Computed values

Compound  Symmetry  System  experimental value  Method  Heat of formation [eV/atom]
NiAs-type PbPt  -  -  formation enthalpy -69 kJ/mol (by direct synthesis calorimetry)  MS2  -0.2
triclinic C20H40N4P2  P-1  -  -  r2SCAN+rVV10  -0.1
kagome-staircase V2Ni3O8  -  -  -  MS2  -1.9
tetragonal ordered CdS0.6Te0.4  I-4m2  -  -  PET-OMAD-S+D3(BJ) (machine-learned potential)  -0.5
trigonal InYO2  P3m1  non-spin-polarized  -  DFT-r2SCAN  -2.5
Co2Se3  P-31c  -  -  DFT-r2SCAN  -0.3
trigonal HfNaCsF6  P-31c  -  -  DFT-r2SCAN  -3.7
tetragonal GaPd4Ba2Sb3  P-4m2  -  -  DFT-r2SCAN  -0.8